Computed values

- rhombohedral CdSnO3 in R3c, no. 161, R3 ordering, 100% unlike pairs: SevenNet-l3i5 (machine-learned potential) average volume per atom 13.0 Å³ per atom
- orthorhombic Sr6In5Sn in Cmmm, no. 65: r²SCAN average volume per atom 33.3 Å³ per atom
- monoclinic KZrS2F in P2_1/m, no. 11: r²SCAN average volume per atom 23.3 Å³ per atom
- LiSrP in P63/mmc: r²SCAN average volume per atom 22.2 Å³ per atom
- monoclinic La8RuRhIr2 in P2/m, no. 10: r²SCAN average volume per atom 33.0 Å³ per atom
- tetragonal LuGa4 in I4/mmm, no. 139: r²SCAN average volume per atom 18.5 Å³ per atom
- tetragonal Ba7CaCu16O16 in I-42m, no. 121: r2SCANh average volume per atom 16.0 Å³ per atom
- rhombohedral Fe4CoGe2 in R-3m, no. 166: PBEsol average volume per atom 11.4 Å³ per atom
- tetragonal ScIr4CuGa2 in P4/mmm, no. 123: r²SCAN average volume per atom 14.1 Å³ per atom
- orthorhombic RbKLiAlF6 in Pnma, no. 62: r²SCAN average volume per atom 12.6 Å³ per atom
- Cd6BeS3Te4 in R3m, at 4 GPa: PET-OMat-S (machine-learned potential) average volume per atom 27.6 Å³ per atom
- orthorhombic Ta8Ni3Pt in Ibam, no. 72: PET-OMat-S (machine-learned potential) average volume per atom 16.2 Å³ per atom
- hexagonal NbNi7 in P-6m2, no. 187: HSE06 average volume per atom 11.2 Å³ per atom
- tetragonal Nb4Re in I4/m, no. 87: PBEsol average volume per atom 16.7 Å³ per atom
- W2MoTe6 in C2/m: rev-vdW-DF2 average volume per atom 25.7 Å³ per atom
- monoclinic CsK4H5 in C2/m, no. 12: PET-MAD-S 1.6 (machine-learned potential) average volume per atom 24.4 Å³ per atom
- trigonal YHf2N3 in P-3m1, no. 164: r²SCAN average volume per atom 12.4 Å³ per atom
- tetragonal Ba2SrSc in P4mm, no. 99: PET-MAD-S 1.6 (machine-learned potential) average volume per atom 48.4 Å³ per atom
- LaTlSe2 in R-3m: r²SCAN average volume per atom 32.4 Å³ per atom
- CaMg3Ag2 in P63/mmc: r²SCAN average volume per atom 22.3 Å³ per atom
- rocksalt InN in Fm-3m, no. 225: BEEF-vdW average volume per atom 13.2 Å³ per atom [observed: InN (P63mc): volume 15.39 Å³/atom (diffraction)]
- HfTi2S6 in P-31m: rVV10 average volume per atom 20.6 Å³ per atom
- γ-TiAl in P4/mmm: rVV10 average volume per atom 16.2 Å³ per atom
- tetragonal AgTaO3: r²SCAN average volume per atom 12.2 Å³ per atom [observed: AgTaO3 (R3c): volume 12.10 Å³/atom (diffraction)]
- B20 CoGe in P2_13, no. 198: r²SCAN average volume per atom 12.0 Å³ per atom
- monoclinic MnP4O12 in P2_1/c, no. 14: r2SCAN+U average volume per atom 12.0 Å³ per atom
- hexagonal Sc2WB6 in P6/mmm, no. 191: r2SCAN+rVV10 average volume per atom 9.3 Å³ per atom
- tetragonal ZrHfMo in I4mm, no. 107: MACE-MPA-0 (machine-learned potential) average volume per atom 20.3 Å³ per atom
- C15 ZrCo2 in Fd-3m: HSE12 average volume per atom 13.2 Å³ per atom [observed: volume 13.89 Å³/atom (diffraction)]
- hexagonal DyCd2 in P6/mmm, no. 191: r²SCAN average volume per atom 24.0 Å³ per atom
- Ca5Ag2Au2 in Cmce: r²SCAN average volume per atom 27.3 Å³ per atom
- orthorhombic PuAl2Si2 in Imma, no. 74: r²SCAN average volume per atom 16.9 Å³ per atom